{"compound": "ZnCdSe2", "space_group": "Cm", "method": "PBEsol", "orientation-averaged linear thermal expansion coefficient α_L(300 K) [10⁻⁶/K]": 5.068, "average Grüneisen parameter at 300 K": 0.554, "C_p at 300 K [J/(mol K)]": 95.80, "entropy at 298.15 K [J/(mol K)]": 160.52}
{"compound": "rock-salt NaCl", "space_group": "Fm-3m", "method": "PBEsol", "orientation-averaged linear thermal expansion coefficient α_L(300 K) [10⁻⁶/K]": 38.43, "average Grüneisen parameter at 300 K": 1.657, "C_p at 300 K [J/(mol K)]": 50.58, "entropy at 298.15 K [J/(mol K)]": 71.94, "experiment": "linear thermal expansion coefficient 40.4 10⁻⁶/K (295 K, compiled room-temperature measurements), Grüneisen parameter 1.58, heat capacity 49.71 J/(mol K) (298 K), standard entropy 17.2 cal/(mol K) (298 K, heat capacity integration)"}
{"compound": "Zn₃MgO₄", "space_group": "Cm", "method": "PET-OMAD-S (machine-learned potential)", "orientation-averaged linear thermal expansion coefficient α_L(300 K) [10⁻⁶/K]": 3.394, "average Grüneisen parameter at 300 K": 0.497, "C_p at 300 K [J/(mol K)]": 158.48, "entropy at 298.15 K [J/(mol K)]": 168.80}
{"compound": "AlB2-type MgB₂", "method": "PET-OMAD-S (machine-learned potential)", "orientation-averaged linear thermal expansion coefficient α_L(300 K) [10⁻⁶/K]": 5.210, "average Grüneisen parameter at 300 K": 0.832, "C_p at 300 K [J/(mol K)]": 48.00, "entropy at 298.15 K [J/(mol K)]": 33.93, "experiment": "linear thermal expansion coefficient 8.3 10⁻⁶/K (298 K, approximate value), heat capacity 48.09 J/(mol K) (298.81 K, corrected for impurities), standard entropy 8.6 cal/(mol K) (298 K)"}
{"compound": "RbKH2", "space_group": "P4/mmm", "method": "PET-OMAD-S (machine-learned potential)", "remark": "doubtful", "orientation-averaged linear thermal expansion coefficient α_L(300 K) [10⁻⁶/K]": 49.83, "average Grüneisen parameter at 300 K": 1.566, "C_p at 300 K [J/(mol K)]": 82.08, "entropy at 298.15 K [J/(mol K)]": 118.84}
{"compound": "Cd₃ZnS₄", "space_group": "P-43m", "method": "PBEsol", "orientation-averaged linear thermal expansion coefficient α_L(300 K) [10⁻⁶/K]": 4.671, "average Grüneisen parameter at 300 K": 0.559, "C_p at 300 K [J/(mol K)]": 184.40, "entropy at 298.15 K [J/(mol K)]": 276.72}
{"compound": "L12 AuPd₃", "method": "PET-OMAD-S (machine-learned potential)", "orientation-averaged linear thermal expansion coefficient α_L(300 K) [10⁻⁶/K]": 11.31, "average Grüneisen parameter at 300 K": 2.231, "C_p at 300 K [J/(mol K)]": 98.08, "entropy at 298.15 K [J/(mol K)]": 149.56}
{"compound": "rock-salt CsBr", "space_group": "Fm-3m", "method": "PBE", "orientation-averaged linear thermal expansion coefficient α_L(300 K) [10⁻⁶/K]": 42.06, "average Grüneisen parameter at 300 K": 1.607, "C_p at 300 K [J/(mol K)]": 52.60, "entropy at 298.15 K [J/(mol K)]": 120.68, "experiment": "CsBr (Pm-3m): heat capacity 52.9 J/(mol K) (298 K), standard entropy 113.05 J/(mol K) (298 K); CsBr (cubic, Pm-3m): linear thermal expansion coefficient 48 10⁻⁶/K (single crystal); CsBr (phase not stated): Grüneisen parameter 1.93 (at normal volume (V/V0 = 1))"}
{"compound": "W", "method": "PBEsol", "orientation-averaged linear thermal expansion coefficient α_L(300 K) [10⁻⁶/K]": 4.344, "average Grüneisen parameter at 300 K": 1.668, "C_p at 300 K [J/(mol K)]": 24.21, "entropy at 298.15 K [J/(mol K)]": 32.96, "experiment": "linear thermal expansion coefficient 4.4 10⁻⁶/K (bcc), Grüneisen parameter 1.54 (293 K), heat capacity 25.4 J/(mol K) (bcc, 293 K), standard entropy 32.6 J/(mol K) (298.15 K, evaluated compilation)"}
{"compound": "Ir", "method": "PBEsol", "orientation-averaged linear thermal expansion coefficient α_L(300 K) [10⁻⁶/K]": 6.085, "average Grüneisen parameter at 300 K": 2.469, "C_p at 300 K [J/(mol K)]": 24.86, "entropy at 298.15 K [J/(mol K)]": 35.02, "experiment": "linear thermal expansion coefficient 6.5 10⁻⁶/K (fcc, 293 to 373 K), Grüneisen parameter 2.39, heat capacity 25 J/(mol K) (fcc), standard entropy 35.5 J/(mol K) (298.15 K, evaluated compilation)"}
{"compound": "zinc-blende InSb", "space_group": "F-43m", "method": "PET-OMAD-S (machine-learned potential)", "orientation-averaged linear thermal expansion coefficient α_L(300 K) [10⁻⁶/K]": 0.057, "average Grüneisen parameter at 300 K": 0.007, "C_p at 300 K [J/(mol K)]": 48.34, "entropy at 298.15 K [J/(mol K)]": 87.60, "experiment": "linear thermal expansion coefficient 4.9 10⁻⁶/K (293 to 333 K), Grüneisen parameter 0.8, heat capacity 48 J/(mol K) (zincblende), standard entropy 87.7 J/(mol K) (298 K)"}
{"compound": "rock-salt ScN", "space_group": "Fm-3m", "method": "PBEsol", "orientation-averaged linear thermal expansion coefficient α_L(300 K) [10⁻⁶/K]": 7.643, "average Grüneisen parameter at 300 K": 1.756, "C_p at 300 K [J/(mol K)]": 38.04, "entropy at 298.15 K [J/(mol K)]": 29.70, "experiment": "linear thermal expansion coefficient 8.4 10⁻⁶/K (face-centred cubic, 293 to 1343 K), heat capacity 37 J/(mol K), standard entropy 29.7 J/(mol K) (cubic, 298 K)"}
{"compound": "fcc Pb", "system": "at 2 GPa", "method": "PET-OMAD-S (machine-learned potential)", "orientation-averaged linear thermal expansion coefficient α_L(300 K) [10⁻⁶/K]": 26.89, "average Grüneisen parameter at 300 K": 2.764, "C_p at 300 K [J/(mol K)]": 26.47, "entropy at 298.15 K [J/(mol K)]": 62.02, "experiment": "Pb (Fm-3m) at ambient pressure: Grüneisen parameter 2.77 (293 K), standard entropy 64.8 J/(mol K) (298.15 K, evaluated compilation); Pb (fcc, Fm-3m) at ambient pressure: linear thermal expansion coefficient 29 10⁻⁶/K (273 to 373 K), heat capacity 26.9 J/(mol K) (293 K)"}
{"compound": "Rh", "method": "PBEsol", "orientation-averaged linear thermal expansion coefficient α_L(300 K) [10⁻⁶/K]": 7.642, "average Grüneisen parameter at 300 K": 2.286, "C_p at 300 K [J/(mol K)]": 24.69, "entropy at 298.15 K [J/(mol K)]": 30.81, "experiment": "linear thermal expansion coefficient 8.2 10⁻⁶/K (298 K), Grüneisen parameter 2.32 (298 K, thermal expansion), heat capacity 25.5 J/(mol K) (fcc, 293 K), standard entropy 31.51 J/(mol K) (fcc, 298.15 K)"}
{"compound": "AuPt₃", "space_group": "Pm-3m", "method": "PBEsol", "orientation-averaged linear thermal expansion coefficient α_L(300 K) [10⁻⁶/K]": 9.144, "average Grüneisen parameter at 300 K": 2.640, "C_p at 300 K [J/(mol K)]": 101.96, "entropy at 298.15 K [J/(mol K)]": 166.36}
{"compound": "NiRh3Al4", "space_group": "Im-3m", "method": "PBEsol", "orientation-averaged linear thermal expansion coefficient α_L(300 K) [10⁻⁶/K]": 9.555, "average Grüneisen parameter at 300 K": 1.976, "C_p at 300 K [J/(mol K)]": 184.08, "entropy at 298.15 K [J/(mol K)]": 207.44}
{"compound": "rock-salt CaO", "space_group": "Fm-3m", "method": "LDA", "orientation-averaged linear thermal expansion coefficient α_L(300 K) [10⁻⁶/K]": 10.58, "average Grüneisen parameter at 300 K": 1.552, "C_p at 300 K [J/(mol K)]": 42.20, "entropy at 298.15 K [J/(mol K)]": 38.34, "experiment": "linear thermal expansion coefficient 13.5 10⁻⁶/K (273 to 973 K), Grüneisen parameter 1.27, heat capacity 42 J/(mol K) (single crystal, 298 K), standard entropy 38.1 J/(mol K) (cubic, 298 K)"}
{"compound": "ScCo2Si2", "space_group": "I4/mmm", "method": "PET-OMAD-S (machine-learned potential)", "orientation-averaged linear thermal expansion coefficient α_L(300 K) [10⁻⁶/K]": 8.090, "average Grüneisen parameter at 300 K": 1.483, "C_p at 300 K [J/(mol K)]": 106.85, "entropy at 298.15 K [J/(mol K)]": 107.40}
{"compound": "half-Heusler HfNiSn", "space_group": "F-43m", "method": "PBEsol", "orientation-averaged linear thermal expansion coefficient α_L(300 K) [10⁻⁶/K]": 7.906, "average Grüneisen parameter at 300 K": 1.564, "C_p at 300 K [J/(mol K)]": 71.46, "entropy at 298.15 K [J/(mol K)]": 99.03}
{"compound": "Ti₄CN₃", "space_group": "Pm-3m", "method": "PBEsol", "orientation-averaged linear thermal expansion coefficient α_L(300 K) [10⁻⁶/K]": 6.304, "average Grüneisen parameter at 300 K": 1.762, "C_p at 300 K [J/(mol K)]": 145.04, "entropy at 298.15 K [J/(mol K)]": 109.12}
{"compound": "CdY", "space_group": "Pm-3m", "method": "PBEsol", "orientation-averaged linear thermal expansion coefficient α_L(300 K) [10⁻⁶/K]": 11.95, "average Grüneisen parameter at 300 K": 1.389, "C_p at 300 K [J/(mol K)]": 51.02, "entropy at 298.15 K [J/(mol K)]": 91.98}
{"compound": "rock-salt ZrC", "method": "PBEsol", "orientation-averaged linear thermal expansion coefficient α_L(300 K) [10⁻⁶/K]": 5.399, "average Grüneisen parameter at 300 K": 1.561, "C_p at 300 K [J/(mol K)]": 37.92, "entropy at 298.15 K [J/(mol K)]": 33.00, "experiment": "linear thermal expansion coefficient 6.73 10⁻⁶/K (293 to 1373 K), heat capacity 37.9 J/(mol K) (298 K), standard entropy 7.96 cal/(mol K) (single crystal, 298.15 K)"}
{"compound": "Rb₄IBr₃", "space_group": "Pm-3m", "method": "PET-OMAD-S (machine-learned potential)", "orientation-averaged linear thermal expansion coefficient α_L(300 K) [10⁻⁶/K]": 48.87, "average Grüneisen parameter at 300 K": 1.957, "C_p at 300 K [J/(mol K)]": 214.88, "entropy at 298.15 K [J/(mol K)]": 451.60}
{"compound": "rock-salt NaF", "space_group": "Fm-3m", "method": "PET-OMAD-S (machine-learned potential)", "orientation-averaged linear thermal expansion coefficient α_L(300 K) [10⁻⁶/K]": 34.96, "average Grüneisen parameter at 300 K": 1.620, "C_p at 300 K [J/(mol K)]": 47.70, "entropy at 298.15 K [J/(mol K)]": 52.26, "experiment": "linear thermal expansion coefficient 33.5 10⁻⁶/K (cubic, single crystal), Grüneisen parameter 1.503 (rock salt, 300 K, from expansion, bulk modulus, heat capacity), heat capacity 46.8 J/(mol K) (298 K), standard entropy 51.16 J/(mol K) (single crystal, 298.15 K)"}